According to PBEsol, PbHgS2 [P-3m1] has a volume per atom of 23.3 Å3/atom.

At the r²SCAN+rVV10 with HSE06 band edges level, P-3m1 SnSe2(0001) on C2/c Ta2O5(110) shows a valence band lineup (film measured from the substrate) of 0.423 eV and a conduction band lineup (film measured from the substrate) of -2.99 eV.

At the r2SCAN level, monoclinic ordered CoAs₀.₅P₀.₅(101̄) surface [P2₁/m] shows an E_surf of 1.22 J/m².

At the AMSET without the carriers' screening of phonons (r²SCAN's bands fitted to HSE06's, with spin-orbit coupling) level, tetragonal AgCuZnSiTe₄ [I4̄] shows a hole mobility at 600 K (AMSET) of 90 cm²/(V s), a maximum p-type power factor at 600 K from AMSET of 23.6 μW/(cm K²), a Seebeck coefficient calculated with AMSET at 600 K and a hole concentration of 10¹⁹ cm⁻³ of 331 uV/K, a figure of merit zT at 600 K and optimal hole doping, using an assumed value of κl of 0.75, a μh (AMSET, 600 K, second-best axis) of 92 cm²/(V s) and an intrinsic hole–polar-phonon scattering rate at 600 K of 36.9 per ps.

According to r²SCAN+rVV10, triclinic ordered SnSe₁.₅S₀.₅ [P1̄] has a theoretical smallest direct gap of 0.80 eV and a theoretical energy gap including spin-orbit interaction of 0.66 eV.

At the r²SCAN+rVV10 with HSE06 band edges level, O on N's site in C4H5AgN2 [P21/c] (site 4e at 0.34 0.75 0.36) (remark: further charges may be stable) shows a zero-phonon line for hole capture in charge state -1 of 2.36 eV, a Franck–Condon relaxation energy on hole trapping by the -1 charge state of 0.48 eV, an average phonon energy for hole capture in charge state -1 of 83 meV, a classical barrier for nonradiative hole capture in charge state -1 of 1.84 eV, a luminescence band maximum for radiative capture of a hole by the defect with charge -1 of 1.88 eV and an emission linewidth at 300 K for hole capture by the -1 charge state of 0.49 eV.

At the r²SCAN+SOC level, orthorhombic Ni₂Pt₂Cu [Immm] shows a μ_orb of Ni (spins ∥ b) of 0.034 Bohr magnetons.

At the r2SCAN level, NdZnB5O10 [P21/c] (remark: 4f levels left out) shows a theoretical smallest direct gap of 6.00 eV.

According to r²SCAN+rVV10, orthorhombic NbOsTe₄ [Pmn2₁] has a number of electrons in occupied 5d states per Os atom of 7.1, an occupied Os 5d band center relative to the Fermi level of -2.74 eV, a number of electrons in occupied 4d states per Nb atom of 4.3, an occupied Nb 4d band center relative to the Fermi level of -2.54 eV, a number of electrons in occupied 5s states per Te atom of 1.8 and an occupied Te 5s band center relative to the Fermi level of -11.41 eV.

At the r2SCAN level, HfTaNb3 [Cmcm] shows an ωp of 6.05 eV, a square root of the mean-square Fermi velocity of 4.24 ×10⁵ m/s, a ρ0λ product of 6.07 ×10⁻¹⁶ Ω m², a lowest plasma frequency ωp of 4.67 eV, a maximum plasma frequency of 6.67 eV and a ρλ product along the best axis of 5.06 ×10⁻¹⁶ Ω m².

At the r²SCAN, with independent particles level, orthorhombic CaPd₂Au₃ [Cmmm] shows a 193 nm k value of the film of 1.55 and an optical constant n of the film at a wavelength of 193 nm of 1.32.

According to HSE06, vacancy-ordered double perovskite Rb₂TeCl₆ [Fm3̄m] has a theoretical band-gap energy of 3.17 eV. In experiments on it, the optical gap is 2.38 eV (300 K, diffuse reflectance).

At the r2SCAN level, FeBON [Pmc21] shows a bulk modulus of elasticity of 236 GPa.

At the r2SCAN level, monoclinic Rb₂Cr₄O₁₃ [P2₁/c] shows a distance to the convex hull of 20 meV/atom, an atomisation energy per atom of 4.63 eV/atom and a theoretical density of 3.03 g/cm³.

At the PBEsol level, orthorhombic Cu₂CoS₃ [Pmmn] (uniaxial [001] strain of +1%) shows a volume per atom of 17.5 Å3/atom.

At the r2SCAN level, Zr5Fe2 [C2/c] shows a shear modulus of 30.8 GPa, a tensile modulus of 83.4 GPa, a Poisson's ratio of 0.35, a theoretical density of 6.79 g/cm³, a bulk modulus of elasticity of 94.4 GPa and a universal anisotropy factor AU of 0.15.